Laboratory data

- NpO2 (fluorite structure, Fm-3m, Z = 4): conventional cell volume (experimental) 161 Å³
- Mo3Pt (A15, Pm-3n, 8 atoms per cell): conventional cell volume (experimental) 124 Å³
- ZnGa2Se4 (thiogallate, I-4, Z = 2): conventional cell volume (experimental) 332 Å³
- Cr2CuS4 (Fd-3m, Z = 8, diffraction): conventional cell volume (experimental) 947 Å³
- C6H6FeN3O2S (P-1, Z = 2, 273 K, diffraction): conventional cell volume (experimental) 436 Å³
- BaF2 (fluorite type, Fm-3m, Z = 4): conventional cell volume (experimental) 238 Å³
- SrAl2O4 (P63, 42 atoms per cell, diffraction): conventional cell volume (experimental) 586 Å³
- AgC3O4N (Pbca, Z = 8, 293 K, diffraction): conventional cell volume (experimental) 813 Å³
- MgPdF6 (LiSbF6 type, R-3, hexagonal axes, Z = 3): conventional cell volume (experimental) 290 Å³
- Pu2Co (Fe2P (C22) type, P-62m, Z = 3, Co-rich limit): conventional cell volume (experimental) 190 Å³
- CeAgAs2 (Pbcm, Z = 8, diffraction): conventional cell volume (experimental) 702 Å³
- BiAlO3 (R3c, hexagonal axes, 30 atoms per cell, powder): conventional cell volume (experimental) 335 Å³
- BaSn2S3 (P21/m, 36 atoms per cell, diffraction): conventional cell volume (experimental) 961 Å³
- NbN (NbN I, hexagonal, P63/mmc, Z = 4): conventional cell volume (experimental) 85 Å³
- C2H4O3N4S (P21/c, 56 atoms per cell, 120 K, diffraction): conventional cell volume (experimental) 598 Å³
- CaC5O5 (P212121, 44 atoms per cell, 293 K, diffraction): conventional cell volume (experimental) 733 Å³